Computed values

ScBeB [P-6m2] | PBEsol with the coupling to phonons | Sommerfeld coefficient γ: 6.26 mJ/(mol K²)
Zn₂BeS₂Se [#156], +3% biaxial strain in the (0001) plane | PET-OMat-S (machine-learned potential) | volume: 20.2 Å³/atom
ZnTi₆Ge [#225] | DFT (r2SCAN) | magnetic moment: 0.00 μB/atom
Pt₂MgLi [#225] | DFT (PBEsol) | magnetic moment: 0.00 μB/atom
TlAgTe [Pnma] | DFT (r2SCAN) | volume: 28.5 Å³/atom [measured: volume = 27.44 Å³/atom (diffraction)]
doped diamond (C) sample (dopant B, dopant density 10^18.8/cm³, growth temp. 1700 °C) | VASP (PBEsol) | log10 of the holes per cm³: 17.50 | log10 of the solubility per cm³: 20.32 | supersaturation: -1.24 eV
BaSiF6 [R-3m] | DFT (PBEsol) | shear modulus (Hill average): 27.66 GPa | Young's modulus (Hill average): 72.10 GPa | elastic constant C11: 102.4 GPa | elastic constant C12: 42.38 GPa | elastic constant C13: 32.10 GPa
Na₄K₂Te₅ [#71], element: Te | r²SCAN, with a core hole | mean Te 3d5/2 binding energy with a core hole: 572.15 eV
Ti₃SiCN₃ [#99] | GFN1-xTB (tight binding) | volume: 8.6 Å³/atom
barium cyanamide (BaCN₂) [#194] | DFT (PBEsol) | calculated band gap: 2.82 eV
Li6AcSb3 [R-3m] | r²SCAN+D4 | magnetic moment: 0.00 μB/atom
Li2PdN [P6/mmm] | DFT (r2SCAN) | volume: 11.8 Å³/atom
HgKAs [#194] | hybrid DFT (HSE06) | density: 5.71 g/cm³ | energy above competing phases: -61 meV/atom
AlAg₂BS₄ [#121] | DFT (r2SCAN) | highest vibration at Γ, without the longitudinal shift: 641 cm⁻¹ | frequency of the strongest infrared line: 409 cm⁻¹ | share of the strongest infrared line in the strength of all: 36 % | strength of the strongest infrared line: 1160 km/mol per formula unit | strength per volume of all the infrared lines: 21.41 km/mol per Å³
rubidium tin bromide (RbSnBr₃) [#221] | DFT (r2SCAN) | lowest optical phonon at the zone centre (negative if imaginary): -31.05 cm⁻¹
CsCl-type AgY | DFT (PBEsol) | volume: 23.0 Å³/atom [measured: volume = 23.70 Å³/atom (diffraction)]